Computed values

| Crystal | Space group | Method | Theoretical least direct gap with spin-orbit coupling [eV] | observed |
|---|---|---|---|---|
| cubic Cs$_{2}$LiBiCl$_{6}$ | Fm-3m | r2SCAN+rVV10 | 3.36 | - |
| trigonal CaYIO$_{6}$ | P-31c | r2SCAN meta-GGA | 3.52 | - |
| tetragonal MgGeSb$_{2}$ | I-42d | r2SCAN+rVV10 | 0.59 | - |
| Cs2LaTa6O3Br15 | P-31c | r2SCAN+rVV10 | 1.34 | - |
| orthorhombic AcAg$_{2}$BSe$_{4}$ | I222 | r2SCAN meta-GGA | 0.49 | - |
| C8H8O14P2Sn4 | P21/c | r2SCAN+rVV10 | 2.78 | - |
| rhombohedral Pb$_{7}$PoBr$_{12}$ | R-3 | r2SCAN+rVV10 | 1.51 | - |
| monoclinic SnIrTe | P2$_{1}$/c | r2SCAN meta-GGA | 0.90 | - |
| hexagonal MoTe$_{2}$ | P-6m2 | r2SCAN+rVV10 | 1.01 | MoTe2 (P63/mmc): smallest direct gap = 1.03 eV (room-temperature photoluminescence) |
| low-temperature argyrodite Li$_{6}$PS$_{5}$I | - | r2SCAN meta-GGA | 2.63 | Li6PS5I (F-43m): band gap = 3.91 eV (powder, UV-vis diffuse reflectance) |
| rhombohedral Bi$_{4}$Te$_{3}$Se$_{3}$ | R3m | r2SCAN+rVV10 | 0.17 | - |
| tetragonal Cs$_{2}$HgSiTe$_{4}$ | I-42m | r2SCAN+rVV10 | 1.44 | - |